Simulation summary

compound  space group  system  functional  remark  result  observed
melt-quenched amorphous Te0.3333O0.6667  -  interstitial H atom (H_i), mean over sites  HSE  this method failed its lab check; a learned potential made the glass  Hubbard correlation energy U_eff of the center with charge 0 -1.09 eV  -
WSi2(001) deposited on InGaZnO4(11-20)  -  -  r²SCAN+rVV10  -  shortest interatomic distance across the interface 1.69 Å; dipole-induced potential shift at the interface 0.76 eV  -
cubic gallium phosphide  -  -  r²SCAN  -  Ga 4s orbital occupancy per atom 1.0; occupied Ga 4s band centre relative to the VBM -7.20 eV; Ga 4p orbital occupancy per atom 1.9; P 3p orbital occupancy per atom 3.7; occupied P 3p band centre relative to the VBM -3.08 eV  -
Rh3CuTi4  P4/mmm  -  r²SCAN  -  lowest q = 0 optical phonon frequency ν_opt (minus sign if imaginary) 65.74 cm-1  -
CdZnTe2(001) [zincblende (100)] covered by Ge(100)  -  -  r²SCAN+rVV10 with HSE06 band edges  -  valence band step from the substrate to the film 1.01 eV; conduction band step from the substrate to the film 0.15 eV  -
Ca2Pt3Zn  R-3m  -  optB86b-vdW  -  E_f -0.92 eV/atom  -
Cd2Mn3O8  C2/m  -  r²SCAN+U and HSE06  -  max. polar LO freq. 718 cm-1  -
Mg30MnCrO32  P4/mmm  -  r²SCAN+U  -  m_e* (∥ ab) 22 m_0  -
Sc5Si2Te  I4/mcm  (101) surface, terminated by half a layer of Sc, with Sc and Si beneath  r²SCAN  -  change in distance of the outermost Sc atoms from the slab midplane on relaxation -0.11 Å  -
Hg4Br  C2/m  -  r²SCAN+rVV10  -  real permittivity ε′ at 633 nm 5.9; imaginary dielectric function ε_2(633 nm) 12  -
V6O  P-31m  on the lattice of Fe6O  GGA-PBEsol  -  density of states within about 0.2 eV of the Fermi energy 1.234 states/eV per atom  -
orthorhombic magnesium germanium nitride  Pna2_1  -  r²SCAN  -  net magnetization 0.00 μB/atom  -
Ti2MoNi  P4/mmm  -  r²SCAN  -  Bader partial charge averaged over Ti sites 1.20 e; Bader partial charge averaged over Mo sites -1.08 e; Bader partial charge averaged over Ni sites -1.31 e  -
MoTcP2  Pmn2_1  -  r²SCAN  -  crystallographic density D_x 7.56 g/cc; decomposition energy ΔE_d (compound minus competing phases) 80 meV per atom; atomization energy per atom 5.25 eV/atom; N(E_F) 0.75 per eV per atom  -
VTe2  C2/m  -  r²SCAN+rVV10  -  ratio of the second-largest to the largest principal plasma energy 0.87; integrated solar absorptance A_sol of an optically flat surface 55 %; daylight transmittance at a film thickness of 10 nm 33 %; quasi-static Q_LSPR (−ε_1/ε_2) at 633 nm 0.00; reflectance R at λ = 633 nm 44 %; polarization-dependent reflectance difference (633 nm) 13 points  -
ScTa5C6  C2/m  -  r²SCAN  -  unscreened Drude plasma energy 5.83 eV; smallest eigenvalue of the unscreened plasma frequency tensor 5.37 eV; lowest plasmon energy 23.07 eV; quasi-static Q_LSPR (−ε_1/ε_2) at 633 nm 0.59; α_s (opaque sample) 40 %; visible transmittance T_vis at a film thickness of 10 nm 54 %  -
Ta6AuC4Sb  Pmmn  -  r²SCAN  -  calculated band-gap energy 0.00 eV  -
Sr2Pd3AgSn4  P-4m2  -  r²SCAN  -  optical reflectivity R at 450 nm 44 %; optical reflectivity R at 550 nm 64 %; optical reflectivity R at 633 nm 70 %; optical reflectivity R at 650 nm 71 %  -
β-TaON  P21/c  -  r²SCAN  -  hole effective mass in the Fröhlich model 1.9 m_0; Fröhlich effective mass for electrons 0.95 m_0  -
ordered Cd0.5Zn0.5Se  P3m1  -  r²SCAN+rVV10  -  mean vibrational wavenumber of the Cd sublattice 105 cm-1; mean vibrational wavenumber of the Zn sublattice 136 cm-1; mean vibrational wavenumber of the Se sublattice 154 cm-1  -
Sr2Rh2Si  C2/c  -  r²SCAN  -  compression modulus 60 GPa  -
cesium hexachlorotitanate  Fm-3m  -  r²SCAN+rVV10  -  calculated band-gap energy 2.52 eV  Cs2TiCl6 (Fm-3m): optical gap 2.54 eV (film, optical absorption onset)
tin(II) iodide  C2/m  -  HISS  -  calculated max. energy gap near E_F 2.387 eV; calculated energy of the lowest unoccupied state relative to the highest occupied state 2.387 eV  band gap 2.4 eV
Rb2NpO3  Cmc2_1  -  r²SCAN shifted to the HSE06 gap  -  n (E ∥ a, λ = 589 nm) 1.74; refractive index at 589 nm for light polarized along b 1.85; c-axis refractive index at 589 nm 2.01  -
Cs2Rb3InI6  C2/m  -  r²SCAN+rVV10  -  In 5p orbital occupancy per atom 0.9; I 5p orbital occupancy per atom 5.7; occupied I 5p band centre relative to the VBM -1.28 eV  -
Cs3InO3  P2_1/c  -  HSE  -  E_f -1.32 eV/atom  -
lanthanum monosilicide  Cmcm  (010) surface  r²SCAN  on (010), with the saddle 0.06 eV below the gas  dissociative adsorption barrier of gas-phase N2 (r2SCAN) 0.00 eV  -
SrLaMo2O8  I-4  -  r²SCAN+U  -  Bader partial charge averaged over Sr sites 1.68 e; Bader partial charge averaged over La sites 2.26 e; Bader partial charge averaged over Mo sites 2.66 e; Bader partial charge averaged over O sites -1.16 e  -
Pd6Ga2Sb  P-62m  -  r²SCAN  -  density of states at the Fermi level 0.34 per eV per atom  -
Mg5Ag2In2  Cmce  -  r²SCAN  -  C_abs/V of a small sphere in water (400–700 nm) 7.6 μm²/μm³; C_abs/V of a small sphere in water (700–1350 nm) 1.8 μm²/μm³  -
Sr5ZnIn4  P4/mmm  -  r²SCAN  -  Bader partial charge averaged over Sr sites 1.27 e; Bader partial charge averaged over Zn sites -1.22 e; Bader partial charge averaged over In sites -1.28 e  -
Rh3SbS6  R3  -  r²SCAN  -  compression modulus 116 GPa  -